DFT results

MoSi2-type Ti2Pd (space group I4/mmm), -0.75% biaxial strain in the (110) plane | DFT (PBEsol) | lowest optical phonon at the zone centre (negative if imaginary) 156.4 cm⁻¹
vanadium platinum germanide VPtGe (space group P2$_1$/m), ε$_{biax}$ = +4.5% in the (100) plane | DFT (PBEsol) | lowest optical phonon at the zone centre (negative if imaginary) 75.90 cm⁻¹
Sn$_5$S$_2$Se$_3$ (space group R$\bar{3}$m) | DFT (PBEsol) | lowest optical phonon at the zone centre (negative if imaginary) 29.85 cm⁻¹
TaAlRu3 (space group Cmcm) | DFT (r2SCAN) | lowest optical phonon at the zone centre (negative if imaginary) 75.07 cm⁻¹
In$_2$Te$_5$ (diindium pentatelluride) (space group I4/m) | DFT (LDA) | lowest optical phonon at the zone centre (negative if imaginary) 38.81 cm⁻¹
Sr2AsF (space group R-3m) | DFT (PBEsol) | lowest optical phonon at the zone centre (negative if imaginary) -76.55 cm⁻¹
wurtzite zinc telluride, ε$_{biax}$ = -1.2% in the (10$\bar{1}$0) plane | DFT (r2SCAN) | lowest optical phonon at the zone centre (negative if imaginary) 40.78 cm⁻¹ | mean electronic relative permittivity 7.640 | long-wavelength refractive index (mean over directions) 2.764; vs measured: unstrained ZnTe (F-43m): electronic permittivity = 7.28; unstrained ZnTe (zincblende, F-43m): refractive index = 2.8 (at 1030 nm)
Cd4Hg2Se4TeS (space group Cm) | DFT (r2SCAN) | lowest optical phonon at the zone centre (negative if imaginary) 19.01 cm⁻¹